First-principles data

| compound | space group | system | theory | result | experiment |
|---|---|---|---|---|---|
| ordered SnS<sub>0.5</sub>SeTe<sub>0.5</sub> | No. 12 | neutral Se-site vacancy (V<sub>Se</sub>), 24-atom simulation cell, with respect to the elemental phases | r²SCAN | formation energy 1.22 eV | - |
| Sr2ZnO3 | Pnma | interstitial H | r²SCAN with HSE06 band edges | transition level above valence band (+1/-1) 3.37 eV; transition level below conduction band (+1/-1) 0.93 eV | - |
| thallium hexafluoroaluminate | No. 148 | - | r²SCAN | magnetic moment 0.00 μB per atom | - |
| FeNbO4 | C2/m | - | r²SCAN+U | isochoric specific heat at 298 K 0.531 J/(g K) | - |
| Y4C3 | I-43d | - | r²SCAN | formation energy -0.39 eV per atom | - |
| Ga<sub>2</sub>Pt<sub>9</sub>V | No. 123 | - | r²SCAN with spin–orbit coupling | spin magnetisation 0.06 T | - |
| Al<sub>3</sub>ScC<sub>3</sub> | No. 194 | - | HSE06 with spin–orbit coupling | undoped Seebeck coefficient (600 K) -48 μV/K | - |
| AuBa<sub>2</sub>Si | No. 160 | - | GGA-PBEsol | density of states within about 0.2 eV of the Fermi level 0.765 states/eV per atom; mean Fermi velocity 3.116 10⁵ m/s; shear modulus (Hill average) 7.10 GPa; Young's modulus (Hill average) 18.46 GPa; elastic constant C11 40.86 GPa; elastic constant C12 4.63 GPa | - |
| Sn<sub>3</sub>ZnIr<sub>4</sub>Sr<sub>2</sub> | No. 115 | 193Ir Mössbauer effect | r²SCAN | mean isomer shift against Ir metal -0.13 mm/s | - |
| SrBaGeO<sub>4</sub> | No. 19 | n-type carriers | HSE06 with spin–orbit coupling | highest power factor over relaxation time (300 K) 2.6 ×10¹⁰ W/(m K² s); highest power factor over relaxation time (600 K) 7.1 ×10¹⁰ W/(m K² s); highest power factor over relaxation time (900 K) 13 ×10¹⁰ W/(m K² s) | - |
| Pd<sub>2</sub>Co<sub>3</sub> | No. 187 | - | EAM (force field) | bulk modulus 182 GPa | - |
| AgRb<sub>3</sub>Cs<sub>2</sub>Cl<sub>6</sub> | No. 12 | - | r²SCAN+rVV10 | electron mass (at 6° from [10−1]) 0.42 m_e; electron mass (at 4° from [101]) 0.51 m_e; electron mass (along b) 0.53 m_e | - |
| Pd<sub>4</sub>Y<sub>2</sub>P<sub>3</sub> | No. 119 | - | r²SCAN | superconducting gap 0.14 meV; gap spread 100 %; London penetration depth 85 nm; coherence length 460 nm; Sommerfeld coefficient with phonon enhancement 7.7 mJ/(K² mol of formula units); states of both spins at Fermi level 0.23 per eV per atom | - |
| PaInMnO<sub>6</sub> | No. 149 | - | r²SCAN+U | magnetic moment 0.00 μB per atom | - |
| Ag2SiF6 | C2/m | - | r²SCAN | bulk over shear modulus 4.44; longitudinal sound speed 2.57 km/s; transverse sound speed 1.07 km/s; mean sound speed 1.21 km/s; Debye temperature 153 K; minimum lattice thermal conductivity 0.47 W/(m K) | - |
| ZrBaAs | No. 129 | - | r²SCAN+rVV10 | magnetic moment 0.00 μB per atom | - |
| Mg<sub>3</sub>GeN | No. 221 | - | r²SCAN | mean spins with what they induce (Ge) 0.30 μB | - |
| delta-gallium selenide | No. 186 | - | HSE | electronic permittivity 6.63; refractive index 2.57; birefringence 0.341; reflectance below the gap 0.194; electronic polarisability 7.65 Å³ per formula unit | GaSe (phase not stated): electronic permittivity = 7 (single crystal, optical dielectric constant), refractive index = 2.94 (at 589 nm), size of the birefringence = 0.373 (single crystal, negative uniaxial) |
| scandium oxide | No. 61 | - | HSE | volume 11.4 Å³ per atom | Sc2O3 (Ia-3): volume = 11.92 Å³/atom (diffraction) |
| TaYN<sub>2</sub> | No. 194 | - | r²SCAN | shear modulus 175 GPa; Young's modulus 429 GPa; Poisson ratio 0.23; density 10.3 g/cm³; hydrostatic bulk modulus 260 GPa; universal anisotropy index 0.01 | - |
| PtNiO<sub>4</sub> | No. 109 | - | r²SCAN+U | mean interband ε2 from 800 to 2500 nm 17 | - |
| C<sub>7</sub>H<sub>6</sub>AgF<sub>3</sub>N<sub>4</sub>O<sub>3</sub>S | No. 4 | - | r²SCAN+rVV10 | nearest neighbours (Ag–N) 2.11 Å | - |
| Sc<sub>2</sub>MgSeSTe<sub>2</sub> | No. 1 | - | MACE-MPA-0 (machine-learned potential) | shear modulus (Hill average) 8.93 GPa; Young's modulus (Hill average) 23.46 GPa; Poisson's ratio (Hill average) 0.314; longitudinal speed of sound in a polycrystal 3.078 km/s; transverse speed of sound in a polycrystal 1.604 km/s; elastic Debye temperature 166.9 K | - |
| Hg<sub>x</sub>Cd<sub>1−x</sub>S (x = 0.4375)/InP interface, strained to InP (110) | - | - | HSE06 with spin–orbit coupling | hole barrier from the first layer into the second -0.464 eV; theoretical first layer's gap 1.268 eV; theoretical second layer's gap 1.384 eV | - |